r2SCAN+rVV10 and r2SCAN predicts that SnO (stannous oxide) [Pca21, orthorhombic] has a maximum squared thickness-shear coupling factor of 7.9 %, a maximum e_31,f of 0.46 C/m2 and a largest piezoelectric energy harvesting (PEH) figure of merit of 1.9 GPa.
r2SCAN+rVV10 predicts that Ba3LaYS6 [R-3c, rhombohedral] has an energy offset between the first and second valence bands of 0.00 eV.
r2SCAN predicts that Cu2Cd Laves phase [P63/mmc] has a linear strain along a (%) per 1% increase in volume of 0.33 and a percentage change in lattice constant c for a volume change of 1% of 0.33.
r2SCAN gives AmOCl (americium(III) oxychloride) [P4/nmm, tetragonal] a largest on-site spin moment of 6.009 Bohr magnetons.
r2SCAN+U predicts that CuCr2O4 (copper(II) chromite) [I41/amd, tetragonal] has a largest site-resolved magnetic moment of 2.40 Bohr magnetons, a saturation magnetic polarisation J_s of 0.82 T and an E(lowest non-FM order) − E(FM) of 4 meV per magnetic atom. Experimentally, it has an ordered moment of 2.61 μB (for Cr, the total of its ferrimagnetic and antiferromagnetic components, at 2 K, by neutron diffraction, on a powder) and a saturation moment per atom of 0.071 μB (tetragonal spinel (c/a < 1), approximate).
r2SCAN+rVV10 predicts that KSr2LaSe4 [P2/m] has an electron effective mass along [101] of 0.36 m_0, an electron effective mass m_e* along the b direction of 0.37 m_0 and an electron effective mass along [10−1] of 3.5 m_0.
r2SCAN gives LaYO2Se [P21/m, monoclinic] (at 300 K) a frequency at 50% cumulative lattice thermal conductivity for 100 nm grains of 79 cm⁻¹ and a frequency at 90% cumulative lattice thermal conductivity for 100 nm grains of 335 cm⁻¹.
r2SCAN with HSE06 band edges gives Fe on Zn's site in Zn3P2S8 [P-4n2] (site 4h at 0 0.5 0.02, in the growth that favours it most) (remark: further charges may be stable) a formation energy (E_F = E_g/2) of 0.34 eV.
r2SCAN gives X1-erbium oxyorthosilicate an electron DOS mass m_de of 0.57 m_0, a conduction band effective density of states N_c at 300 K of 1.1e+19 per cm³ and an energy distance from the lowest conduction band to the next of 0.37 eV.
r2SCAN+D3(BJ) predicts that TaWS2Te2 [P3m1, trigonal] (-3.6% biaxial strain in the (0001) plane, other dimensions held) has a mean nearest-neighbour (NN) spacing of 2.568 angstrom, a d_min(S–first shell) of 2.402 angstrom and a maximum distance from S to its first-shell neighbors of 2.425 angstrom.
HSE06 gives Cs3AgF6 [I4/mmm, tetragonal] a theoretical electronic band gap of 2.06 eV.
LDA gives P substituting for S (site 1 of 2) in a sheet of Pt3TeS4Se (1 in 16) (remark: doubtful) an electron work function of 5.23 eV.